Simulation summary

γ-GaSe (R3m) by rVV10 -> volume 25.6 Å³ per atom [expt.: GaSe (P63/mmc): volume = 24.13 Å³/atom (diffraction)]
CsAl(SO₄)₂ (P3̄m1) by HSE06 hybrid DFT -> theoretical band gap 7.57 eV
Cu3VS4 (I-42m) by r2SCAN+rVV10 -> bulk modulus 94 GPa
defect chalcopyrite MgGa₂Se₄ by r2SCAN meta-GGA -> powder d 21.1 pm/V, largest d with pump and harmonic polarised alike 28.9 pm/V, Miller ratio 0.178 pm/V
PdSb₂/BAs(001) Schottky contact by r2SCAN with HSE06 band edges (remark: this method failed its lab check) -> electron barrier 1.13 eV
CsNa₂GdBr₆ (R3) by r2SCAN+rVV10 shifted to the HSE06 gap -> refractive index at long wavelengths 1.68, electronic permittivity 2.83, refractive index at 589 nm 1.70, birefringence at long wavelengths 0.004, birefringence at 589 nm 0.004, Abbe number 43
Ba5Bi2O2 (C2/m) by HSE06 with spin–orbit coupling -> undoped conductivity over relaxation time (best conducting, 600 K) 0.00022 ×10¹⁸ per Ω m s, undoped conductivity over relaxation time (best conducting, 900 K) 0.014 ×10¹⁸ per Ω m s, undoped conductivity over relaxation time (second, 600 K) 0.00014 ×10¹⁸ per Ω m s, undoped conductivity over relaxation time (second, 900 K) 0.010 ×10¹⁸ per Ω m s, undoped conductivity over relaxation time (third, 600 K) 5.8e-05 ×10¹⁸ per Ω m s, undoped conductivity over relaxation time (third, 900 K) 0.0042 ×10¹⁸ per Ω m s
CaTh₂Ge₂ (P4/mbm), (201) slab by r2SCAN meta-GGA -> work function 3.32 eV